First-principles data

Within r²SCAN, AgLaSr2F8 (No. 139) (using the Ca2LaAgF8 cell parameters) is found to have a calculated bandgap of 4.0 eV.
Hf4NSe5 (C2/m) was studied in r²SCAN, where its unscreened plasma frequency equals 2.29 eV, its r.m.s. Fermi speed equals 3.95 ×10⁵ m/s, its ρ·λ equals 40.2 ×10⁻¹⁶ Ω m², its lowest plasma frequency ωp equals 0.96 eV, its maximum Drude plasma frequency equals 3.58 eV and its product of resistivity and electron mean free path along the most favourable axis equals 17.0 ×10⁻¹⁶ Ω m².
Within r²SCAN+rVV10, RbPSe3 (P3121) is found to have an average Bader volume of Rb of 28.1 Å³, an average Bader volume of P of 15.3 Å³ and an average Bader volume of Se of 35.1 Å³.
Within r²SCAN+rVV10, amorphous S57Ag20Ge12Si11 (remark: a learned potential made the glass) is found to have a mass density ρm of 3.87 g/cm^3.
LaCaNa6Te2 (No. 129) was studied in r²SCAN, where its formation energy per atom equals -0.7 eV atom⁻¹.
Ir4Ru3Fe (No. 12) was studied in r²SCAN + spin-orbit coupling, where its Fe orbital moment for magnetization along the b axis equals 0.078 μ_B.
Within PBEsol+DMFT, MnP-type vanadium monosulfide (+0.5% (001) biaxial strain) is found to have a calculated bandgap of 0.0 eV.
The (11-23) surface of Ti8O13 (R-3) was studied in r²SCAN, where its specific surface energy equals 0.8 J m-2.
Within PET-OMat-S (machine-learned potential), SnMgLi2S4 (No. 10) is found to have a lowest optical-branch frequency at the BZ center (negative for an imaginary mode) of 82.39 cm^-1.
Within revPBE+D3, perovskite potassium magnesium fluoride (No. 221) is found to have an elastic stiffness constant C33 of 123 GPa, an elastic stiffness constant C44 of 44.8 GPa and an elastic stiffness constant C66 of 44.8 GPa. In the lab, KMgF3 (Pm-3m) shows a C44 of 49.83 GPa.
AgBS2 (No. 9) (external pressure of 4 GPa) was studied in WC, where its calculated lowest direct bandgap equals 0.975 eV.
Within r²SCAN + spin-orbit coupling, Co2Ni9Ga (P4/mmm) is found to have a local orbital moment on Co for spin quantisation along the c axis of 0.081 μ_B and an orbital moment per Co atom (M ∥ a) of 0.084 μ_B.
Mg on Al's site in Bi2Al4O9 (Pbam) (site 4e at 0 0 0.26) was studied in r²SCAN with HSE06 band edges (remark: further charges may be stable), where its full width at half maximum of the emission band at 300 K for electron capture at charge 0 equals 0.70 eV.
Within r²SCAN+rVV10, amorphous Si50H33N17 at 1.855 g/cm³ (remark: a learned potential made the glass; this method failed its lab check; its conductivities tend to be low) is found to have a 600 K thermal conductivity by the Allen-Feldman (AF) method of 0.522 W m-1 K-1.
gamma-eucryptite (AlLiSiO4) (No. 7) (calculated at 300 K) was studied in r²SCAN, where its a-axis lattice thermal conductivity equals 6.6 W m-1 K-1, its b-direction phonon thermal conductivity kph equals 9.7 W m-1 K-1 and its lattice thermal conductivity along [001] equals 7.6 W m-1 K-1.
Within r²SCAN+rVV10, C17H15ClO2 (P21) is found to have an energy above the convex hull of 201 meV atom⁻¹, an E_coh per atom of 5.07 eV atom⁻¹ and a crystallographic density Dx of 1.45 g/cm^3.
Within r²SCAN, Ru4Ir5Zn (P4/mmm) is found to have a 11 component of the elastic stiffness tensor in Voigt notation of 651 GPa, a 12 component of the elastic stiffness tensor in Voigt notation of 126 GPa, a 13 component of the elastic stiffness tensor in Voigt notation of 203 GPa, a 33 component of the elastic stiffness tensor in Voigt notation of 474 GPa, a 44 component of the elastic stiffness tensor in Voigt notation of 182 GPa and a 66 component of the elastic stiffness tensor in Voigt notation of 171 GPa.
ordered CdS0.5Te0.5 (No. 156) was studied in PET-OMAD-S (machine-learned potential) (remark: without LO-TO splitting), where its highest-frequency Γ mode without LO–TO splitting equals 256 cm^-1.
chalcopyrite-type NaPN2 was studied in r²SCAN, where its basal-plane hole effective mass equals 2.2 m₀ and its hole effective mass along the c axis equals 1.8 m₀.
Ga3IrBa4 (No. 25) was studied in r²SCAN, where its ε2 at 0.5 eV excluding the intraband (Drude) term equals 41, its ε2 at 0.75 eV excluding the intraband (Drude) term equals 25, its ε2 at 1 eV excluding the intraband (Drude) term equals 20, its ε2 at 1.25 eV excluding the intraband (Drude) term equals 19, its ε2 at 1.5 eV excluding the intraband (Drude) term equals 15 and its ε2 at 2 eV excluding the intraband (Drude) term equals 14.
Al5Ti2Hf (114) (No. 139) was studied in r²SCAN, where its F adsorption energy (r2SCAN) equals -2.497 eV.
Y2S2Se (No. 71) ([010]–[100] shear strain: +4.5%) was studied in EV93, where its calculated bandgap equals 2.2 eV.
CdHoFrSe3 (No. 63) was studied in r²SCAN+rVV10, where its formation energy per atom equals -1.6 eV atom⁻¹.
Ba6Ir5O16 (Cmce) was studied in HSE, where its calculated lowest direct bandgap equals 0.36 eV.
NiZnMg30O32 (No. 123) was studied in r²SCAN+U, where its modulus of elasticity in shear equals 132 GPa, its elastic modulus equals 314 GPa, its negative ratio of transverse to axial strain equals 0.19, its crystallographic density Dx equals 3.81 g/cm^3, its B equals 169 GPa and its elastic anisotropy index Aᵁ equals 0.16.
Within r²SCAN, NbVMn (Imma) is found to have an electric field gradient Vzz at Nb of 2.40 ×10²¹ V/m², a Nb-site field-gradient asymmetry parameter of 0.39, a Nb NQCC (absolute value) of 18.6 MHz, a highest-frequency Nb NQR line of 3.06 MHz, an electric field gradient Vzz at V of 1.43 ×10²¹ V/m² and a V-site field-gradient asymmetry parameter of 0.31.
PuLi2F6 (No. 162) was studied in r²SCAN+U, where its shortest Li–F bond length equals 2.00 Å and its shortest Pu–F bond length equals 2.18 Å.
Within r²SCAN+rVV10, ordered BaTe0.5Se1.5 (No. 71) is found to have an unscreened Drude plasma energy of 4.10 eV, a minimum principal-axis bare plasma energy ħω_p,min of 0.16 eV, a lowest bulk plasmon energy of 2.74 eV, an interband absorption onset energy of 1.71 eV, a width of the transparent region above the plasmon frequency of 0.00 eV and a solar absorptivity of the opaque material of 59 %.
Co3Er2Ge5 (No. 15) was studied in r²SCAN, where its modulus of elasticity in shear equals 64.1 GPa, its elastic modulus equals 165 GPa, its negative ratio of transverse to axial strain equals 0.29, its crystallographic density Dx equals 9.20 g/cm^3, its B equals 128 GPa and its elastic anisotropy index Aᵁ equals 0.49.
Within HSE, spinel In5CuS8 (temperature: 300) is found to have a HSE06 BTE lattice thermal conductivity κL in the best-conducting direction at 300 K of 2.81 W m-1 K-1, an average lattice thermal conductivity without isotope scattering at 300 K from the Boltzmann transport equation using HSE06 of 2.81 W m-1 K-1, a relative weight of four-phonon processes in the scattering of heat-conducting phonons at 300 K with the HSE06 hybrid functional of 11 %, a Λ50 at 300 K (phonon BTE, HSE06) of 57.6 nm, a HSE06 lattice thermal conductivity in the a direction at 300 K from the phonon BTE of 2.81 W m-1 K-1 and a κL along b at 300 K (BTE, HSE06) of 2.81 W m-1 K-1.
Within r²SCAN, La4CuGa3 (P4/mmm) is found to have a magnetization M of 0.0 μB/atom.
Within GW (G₀W₀@r²SCAN), ZrCa6O8 (No. 225) is found to have a calculated lowest direct bandgap of 6.84 eV, a VBM quasiparticle weight Z of 0.77, a spectral weight of the quasiparticle peak at the CBM of 0.84, a bandgap calculated with spin–orbit coupling (SOC) of 6.82 eV and a calculated minimum vertical band gap in the presence of SOC of 6.82 eV.